Computed values

- CoFe7 [#229], Cu_Co, substituted fraction x = 1/4: DFT-LDA electronic density of states near the Fermi level (within about 0.4 eV) 1.079 states/eV per atom, spin polarization P close to the Fermi level 11.19 %, net μ_spin per cell 63.53 μB, largest atomic spin magnetic moment 2.186 μB
- AgRbTe [#129]: HSE06+D3 cell volume per atom 30.3 A^3/atom
- Co4P3Si [#6]: r²SCAN shear modulus of elasticity 128 GPa, Young's modulus 320 GPa
- CrNa2O3 [#70]: HSE calculated lowest direct bandgap 2.58 eV
- As4La3Sc [#221]: GGA-PBEsol mass per unit volume 5.922 g/cm3, average nearest-neighbor distance 2.988 Å, cell length a 5.977 Å, mean nearest-neighbour (NN) distance of scandium for a coordination number of 6 2.988 Å, mean nearest-neighbour (NN) distance of lanthanum for a coordination number of 6 2.988 Å
- F6MnTc [#102]: r²SCAN ΔH_f -2.62 eV per atom
- STa9 [#129]: r2SCAN+rVV10 mass per unit volume 15.65 g/cm3, energy above the convex hull of competing phases 21 meV per atom, cohesive energy per atom 8.03 eV per atom, electronic DOS g(E_F) 0.97 per eV per atom
- NaHg2 [Fd-3m], on the lattice of NaAg2: GGA-PBEsol minimum optical phonon frequency ω_min at the Γ point (imaginary modes negative) -34.94 cm^-1
- wurtzite beryllium telluride: r2SCAN+rVV10 mass per unit volume 5.06 g/cm3, energy above the convex hull of competing phases 7 meV per atom, cohesive energy per atom 3.65 eV per atom [experiment: BeTe (F-43m): cohesive energy 3.43 eV per atom (heats of formation); BeTe (zincblende, F-43m): density 5.09 g/cm³ (calculated (X-ray) density)]
- MoF3 (molybdenum(III) fluoride) [#62]: r²SCAN maximum atomic magnetic moment μ_max 1.18 μB, saturation magnetization 0.00 T [experiment: MoF3 (distorted ReO3 type, R-3c): ordered moment 3 μB (for Mo)]
- B2PSb [#160], +1.5% strain applied along the [0001] axis: GGA-PBEsol cell length a 3.446 Å, unit-cell parameter c 17.25 Å, mass per unit volume 4.896 g/cm3, average nearest-neighbor distance 2.036 Å, minimum first-shell distance around B 1.942 Å, first-shell B bond distance (max.) 2.308 Å
- BiFeO3 (bismuth iron oxide) [#76]: r2SCAN+U maximum atomic magnetic moment μ_max 3.76 μB, saturation magnetization 0.00 T, energy by which FM order is favored over the best competing order -151 meV per magnetic atom [experiment: BiFeO3 (R3c): saturation magnetisation 0.0013 T (298 K, approximate, epitaxial film of an antiferromagnet); BiFeO3 (R3c): ordered moment 3.9 μB (for Fe, give or take 0.2, including the spin that spreads onto neighbouring oxygen, at 5 K, by inelastic neutron scattering, on a single crystal)]
- Ge2Hg3Te2Zr2 [#139]: r²SCAN net magnetization 0.00 Bohr magnetons per atom
- HfSSe [#156], P3m1 site ordering, fraction of unlike pairs = 50%: MACE-MPA-0+D3(BJ) (machine-learned potential) cell volume per atom 22.7 A^3/atom
- ordered Ba0.8Ca0.2O [#166]: r2SCAN+rVV10 mass per unit volume 5.72 g/cm3, energy above the convex hull of competing phases 63 meV per atom, cohesive energy per atom 5.39 eV per atom
- Na4Al3Si3O12Cl [P-43n]: r²SCAN static relative permittivity 4.8 [experiment: static permittivity 6.8 (sodalite)]